Simulation summary

Sr2IrNbO6 in Fm-3m by DFT-r2SCAN -> electron density of states mass 3.6 m_e, effective density of conduction states at 300 K 1.7e+20 per cm³, distance to the next conduction band 0.00 eV, hole mass 1.7 m_e, hole density of states mass 10 m_e, effective density of valence states at 300 K 8.4e+20 per cm³
La₅Al₂Sn₂ in Cmce, #64 by DFT-r2SCAN -> resistivity times mean free path along worst axis 86.2 ×10⁻¹⁶ Ω m²
BiAsO4 in P21/c by DFT-r2SCAN -> mean Bader basin volume (Bi) 16.9 Å³, mean Bader basin volume (As) 7.7 Å³, mean Bader basin volume (O) 14.1 Å³
SmOs2B2 in Fddd by DFT-r2SCAN -> absorption of a small sphere in water (400 to 700 nm) 13 μm²/μm³, absorption of a small sphere in water (700 to 1350 nm) 4.3 μm²/μm³
In₂SiS₃ in P1̄, #2, isolated sheet, number of layers: 2 by rVV10 -> hole mass (harmonic mean over directions) 1.187 m_e
CuAu₈In₂ in C2/m, #12 by DFT-r2SCAN -> electrons per atom (filled shells, Cu 3d) 9.8, band centre from the Fermi level (filled shells, Cu 3d) -2.61 eV, electrons per atom (filled shells, Au 5d) 9.7, band centre from the Fermi level (filled shells, Au 5d) -4.67 eV, electrons per atom (filled shells, In 5s) 1.3, band centre from the Fermi level (filled shells, In 5s) -6.34 eV
FrCr5S8 in C2/m by r2SCAN shifted to the HSE06 gap -> calculated onset above band gap 0.13 eV, onset of direct absorption at 10 per μm 2.47 eV, direct absorption at 589 nm 0.39 per μm, efficiency of an ideal solar cell 0.5 μm thick by direct absorption 18.1 %
BaSi2TeO8 in C2/m by DFT-r2SCAN -> gap slope with pressure 55.9 meV/GPa, calculated gap slope with log volume -3.32 eV, calculated least direct gap slope with log volume -1.89 eV, hydrostatic bulk modulus 59.3 GPa
Zn₃MnCr₈Te₁₆ in R3m, #160 by r2SCAN+rVV10 -> site moments (Mn) 4.23 μB
Zr₅Al₃C in P6₃/mcm, #193 by DFT-r2SCAN -> electron phonon coupling lambda 1.20, three lowest branches share of lambda 56 %, superconducting temperature 6.4 K, superconducting temperature anisotropic 7.9 K, superconducting temperature by McMillan's formula 6.8 K, superconducting temperature by Allen and Dynes formula 7.4 K
Dy(IO3)3 in P21/c, Ca on Dy's site by r2SCAN with HSE06 band edges (remark: 4f levels left out) -> transition level above valence band (0/-1) 1.25 eV, transition level below conduction band (0/-1) 3.65 eV
BiPtS in P2₁3, #198 by DFT-r2SCAN -> permittivity at 633 nm (ε1) 5.6, permittivity at 633 nm (ε2) 18
tetragonal BaNi₂As₂(001), outermost layer a half layer of Ba, subsurface As by DFT-r2SCAN -> outer atoms move out from slab middle (Ba) -0.42 Å
Sc₂ZrRu in Immm, #71 by DFT-r2SCAN -> quadrupole coupling size (Zr) 23.6 MHz, highest NQR line (Zr) 6.48 MHz, field gradient Vzz (Ru) -6.58 ×10²¹ V/m², field gradient's asymmetry (Ru) 0.95, quadrupole coupling size (Ru) 73.2 MHz, highest NQR line (Ru) 19.5 MHz
SrPdCu₄ in P6̄m2, #187, +1.5% equibiaxial strain in (0001) by DFT-r2SCAN -> lattice constant a 5.313 Å, lattice constant c 4.061 Å, density 7.496 g/cm³, mean distance to the nearest neighbour 2.617 Å, shortest distance from Pd to its first shell of neighbours 2.575 Å, longest distance from Pd to its first shell of neighbours 2.575 Å
AgMg2InSe4 in I-42m, Ag vacancy by r2SCAN+rVV10 with HSE06 band edges (remark: further charges may be stable) -> transition level above valence band (0/-1) 0.42 eV, transition level below conduction band (0/-1) 1.79 eV
Hf₄ON in P2₁/c, #14 by DFT-r2SCAN -> bulk modulus 187 GPa
Cs3Ta2BiO9 in P-3m1 by HSE12 -> calculated smallest direct gap 2.378 eV
TlTiVO₆ in P4₂nm, #102 by DFT-r2SCAN -> mean electron effective mass 1.50 m_e
Li2SrSn2Te4 in R-3m by DFT-HSE06 -> calculated band gap 1.66 eV
K₄MnAs₂S₈ in P2/c, #13 by r2SCAN+rVV10 -> volume 26.2 Å³/atom; vs experimental value: volume = 26.67 Å³/atom (293 K, diffraction)
MgBe₂N₂ in P3̄m1, #164 by DFT-HSE06 -> lattice constant a 2.931 Å, lattice constant c 5.050 Å, density 3.108 g/cm³, mean distance to the nearest neighbour 1.846 Å; vs experimental value: a = 2.955, c = 5.088 Å (diffraction)
P-6m2 MoC(11-20) on Pbcn CaNb2O6(100) by r2SCAN+rVV10 (remark: this method failed a lab check: work of separation) -> work of separation 1.33 J/m²
Y₃CuSiSe₇ in P6₃, #173 by DFT-r2SCAN (remark: signs depend on the cell's orientation) -> ions' part of the Pockels coefficient (r13) 1.08 pm/V, ions' part of the Pockels coefficient (r33) -0.24 pm/V, ions' part of the Pockels coefficient (r51) 0.28 pm/V, ions' part of the Pockels coefficient (r41) -0.05 pm/V
scheelite-type KTcO4 in I41/a, N on O's site by r2SCAN with HSE06 band edges -> unpaired electrons (charge +3) 0.00, unpaired electrons (charge +2) 1, unpaired electrons (charge +1) 0.00, unpaired electrons (charge 0) 1, unpaired electrons (charge -1) 0.00
Ti₅CoNi₄ in P4/mmm, #123 by DFT-r2SCAN -> field gradient Vzz (Co) -0.20 ×10²¹ V/m², field gradient's asymmetry (Co) 0.00, quadrupole coupling size (Co) 2.04 MHz, highest NQR line (Co) 0.436 MHz
GeSb₄S₇ in P2₁/m, #11, N at the S position, Wyckoff position 2e (0.26, 0.25, 0.46), at the chemical potential limit most favorable to the defect by r2SCAN+rVV10 with HSE06 band edges -> formation energy with Fermi level at valence band top (charge +1) 1.94 eV, formation energy with Fermi level at valence band top (charge 0) 2.58 eV, formation energy with Fermi level at valence band top (charge -1) 2.98 eV
Y₆RuIr₅ in Immm, #71 by DFT-r2SCAN -> states at the Fermi level 0.30 per eV per atom
Sr₆MgW₄O₁₈ in P1, #1 by r2SCAN+U -> Curie Weiss temperature -4.9 K
Fe₂Al₃Si₃ in P2₁/c, #14, dilute solid solution of zirconium by DFT-r2SCAN (remark: it replaces Al; with a chemical potential of -0.04 eV for the replaced atom) -> heat of solution from its element -0.70 eV
KNa₂TlBrCl₃ in Pm, #6, -1.5% equibiaxial strain in (001) by DFT-HSE06 -> lowest optical phonon at the zone centre (negative if imaginary) 46.37 cm⁻¹
Sr₃BiO₆ in P2₁/c, #14 by DFT-HSE06 -> calculated band gap 0.19 eV